When C4H4CdN10 in Pbcn is calculated with r²SCAN+rVV10, the valence-band separation Ev1 − Ev2 is 0.00 eV.
We ran r²SCAN+U on the cobalt manganese titanium oxide CoMn2TiO6 in R3 (at 300 K) and found that its phonon frequency below which 50% of the heat is carried for a grain size of 100 nm is 103 cm⁻¹ and its phonon frequency below which 90% of the heat is carried for a grain size of 100 nm is 234 cm⁻¹.
We ran r²SCAN+SOC on the Mg-Al-Sn compound Mg4AlSn in P4/mmm and found that its electronic density of states near the Fermi level (within about 0.2 eV) is 0.335 states/eV per atom.
We ran DFT (r2SCAN) on MgRh2Al3 in Cmcm and found that its resistivity–mean free path product along the worst axis is 17.5 ×10⁻¹⁶ Ω m².
We ran DFT (r2SCAN) on Sr2YRhO6 in P21/c and found that its shortest Rh–O distance is 1.95 Å, its shortest Y–O distance is 2.21 Å and its shortest Sr–O distance is 2.54 Å.
We ran r²SCAN+U on CoBiSrSbO6 in R3 and found that its magnetization M is 0.0 μB/atom.
We ran r²SCAN+rVV10 on the barium indium aluminum telluride BaInAlTe4 in P4/nbm (at 300 K) and found that its phonon frequency below which 50% of the heat is carried for a grain size of 100 nm is 35 cm⁻¹ and its phonon frequency below which 90% of the heat is carried for a grain size of 100 nm is 81 cm⁻¹.
We ran DFT (r2SCAN) on AlH7B2P2O13 in C2/c and found that its shortest H–O distance is 0.96 Å, its shortest B–O distance is 1.45 Å, its shortest P–O distance is 1.51 Å and its shortest Al–O distance is 1.85 Å.
We ran DFT (r2SCAN) on the rubidium zinc hydride Rb2ZnH4 in Pnma and found that its zinc electric field gradient (Vzz) is 0.69 ×10²¹ V/m², its EFG asymmetry parameter η at the Zn site is 0.54, its absolute value of eQV_zz/h at the zinc nucleus is 2.04 MHz and its highest Zn NQR frequency is 0.582 MHz.
When the W-Mo compound WMo4 in I4/m is calculated with DFT (r2SCAN), the real relative permittivity (n² − k²) at 633 nm is 3.9 and the ε2 at 633 nm is 31.
When the Mo-Rh-Ni compound Mo3Rh2Ni in P-6m2 is calculated with hybrid DFT (HSE06), the average volume per atom is 14 Å³ per atom.
We ran DFT (r2SCAN) on Ag2BrF2 in Immm and found that its volume-normalised absorption cross-section of a small spherical particle in water over 400–700 nm is 35 μm²/μm³ and its volume-normalised absorption cross-section of a small spherical particle in water over 700–1350 nm is 4.3 μm²/μm³.
When α-niobium(IV) oxide in I41/a is calculated with PBE+D3, the average volume per atom is 12 Å³ per atom. In experiments on it, the volume is 11.72 Å³/atom (diffraction).
We ran r²SCAN+rVV10 with HSE06 band edges on P-3m1 SnS2(0001) on C2/m Zn2V2O7(021) and found that its valence band offset Ev(SnS2) − Ev(Zn2V2O7) is 1.28 eV and its conduction band offset Ec(SnS2) − Ec(Zn2V2O7) is 0.112 eV.
We ran r²SCAN+rVV10 on a film of orthorhombic Au2O3(110) on PuBr3-type DyCl3(010) and found that its work of interfacial separation is 1.11 J/m², its d_min (film–substrate) is 2.13 Å and its interface dipole barrier is -0.02 eV.
When Ag(001) on ZnF2(110) (rutile structure) is calculated with r²SCAN+rVV10 with HSE06 band edges, the n-type Schottky barrier is 0.98 eV.
When Ba3GeAs4 in Pnma is calculated with r²SCAN+rVV10, the electron m* (∥ b) is 0.26 m₀, the electron effective mass along the c axis is 3.8 m₀ and the me* along a is 4.2 m₀.
We ran r²SCAN+U on the sodium thallium plutonium bromide NaTlPuBr6 in P-31c and found that its calculated energy gap is 0.7 eV.
When P_Se in Ge4Se9 in Pca21 (site 4a at 0.18 0.54 0.81) is calculated with hybrid DFT (HSE06) (remark: further charges may be stable), the (-/+) CTL above the VBM is 0.98 eV and the (-/+) CTL below the CBM is 1.38 eV.
When ZrSr2SiO6 in Fm-3m is calculated with DFT (r2SCAN), the formation energy is -3.4 eV per atom.
We ran r²SCAN+rVV10 on spinel CdAl2S4 in Fd-3m and found that its mass per unit volume is 3.62 g/cm^3, its formation energy ΔEcp relative to the most competing phases is -26 meV atom⁻¹ and its cohesive energy Ec is 4.16 eV per atom. When CdAl2S4 (Fd-3m) is measured, the density is 3.65 g/cm³ (spinel, phase made at high pressure).
When Sc3Pd2Cu in P4/mmm is calculated with DFT-LDA (remark: doubtful: it includes the strain energy of another functional's geometry), the formation energy is -0.7 eV per atom.
We ran DFT (r2SCAN) on Pa6C5H in C2/m and found that its Fermi-level density of states is 0.62 per eV per atom.
We ran DFT (r2SCAN) on the yttrium iridium silicide YIr3Si2 in P6/mmm and found that its mean interband ε″ (800–2500 nm) is 18.